First-principles data

formula; space group; system; observed; theory; remark; result
gallium antimonate; Cmmm; -; -; r²SCAN; -; "shear modulus 108 GPa; Young's modulus 276 GPa"
YMnNiSi2; I-4m2; -; -; r²SCAN; -; "unscreened free-electron (Drude) plasma energy 3.98 eV; lowest bare plasma energy over all polarisations 3.55 eV; first (lowest) plasmon energy 16.59 eV; solar absorptivity of the opaque material 50 %; VLT (10 nm film) 28 %; spectral width of the hyperbolic regime 0.00 eV"
TiNiCu2; F-43m; -; -; r²SCAN; -; "lightness (L*) 79; color coordinate a* 3; b* 5; CIELAB chroma C* 6"
VHf4TaC6; P1; neutral C-site vacancy (v_C) (next to 4 Hf and 2 V), pure-element reservoirs, 36-atom supercell; -; HSE06; doubtful: it includes the strain energy of another functional's geometry; defect formation energy 0.02 eV
alpha-diiron trioxide; -; -; bulk modulus = 202.7 GPa (corundum type (alpha), ceramic, ultrasonic); rVV10; -; B0 169 GPa
Ta2Ru3Rh3; Pmmm; -; -; r²SCAN; -; "saturation magnetization 0.025 T; spin polarization at EF -3 %"
CdZn4Te4S; I-4; -; -; r²SCAN; -; direction-averaged hole mass mh (harmonic mean) 0.275 m_0
Na2HgO2; I4/mmm; 300 K; -; r²SCAN; -; "lattice component of thermal conductivity (κl) 6.2 W m⁻¹ K⁻¹; lattice thermal conductivity without isotope scattering 6.2 W m⁻¹ K⁻¹; lattice thermal conductivity at a grain size of 100 nm 4.4 W m⁻¹ K⁻¹; lattice heat diffusivity 2.6 mm²/s; constant-volume heat capacity 2.36 MJ/(m³ K); Cv-weighted anharmonic phonon linewidth as % of frequency 3.0"